Simulation summary

Q: What does hybrid DFT (HSE06) give for aragonite-type lanthanum borate?
A: The aa component of the lattice thermal conductivity tensor at room temperature (phonon Boltzmann equation, DFT-HSE06) is 3.20 W/(m·K), the lattice thermal conductivity κb at room temperature from HSE06 BTE calculations is 3.13 W/(m·K), the lattice thermal conductivity along the c axis at room temperature (BTE, HSE06) is 3.14 W/(m·K), the phonon mean free path at 50% cumulative lattice thermal conductivity at room temperature (BTE, HSE06) is 13.7 nm, the HSE06-BTE average κ_lat at room temperature with no isotope scattering is 3.48 W/(m·K) and the relative contribution of four-phonon processes to the scattering of heat-carrying modes at room temperature, from the Boltzmann transport equation with HSE06 is 8.3 %.

Task: estimate the hybrid DFT (HSE06) result for CuCrO2 (R-3m) (remark: without scattering by spins).
Answer: aa component of the lattice thermal conductivity tensor at room temperature (phonon Boltzmann equation, DFT-HSE06) 77.60 W/(m·K), lattice thermal conductivity κb at room temperature from HSE06 BTE calculations 77.60 W/(m·K), lattice thermal conductivity along the c axis at room temperature (BTE, HSE06) 90.73 W/(m·K), HSE06-BTE average κ_lat at room temperature with no isotope scattering 84.12 W/(m·K) and lattice thermal conductivity along the most conductive direction at room temperature from the Boltzmann transport equation with HSE06 90.73 W/(m·K)
Experimentally, it has a thermal conductivity of 5.5 W/(m K) (polycrystal, 300 K).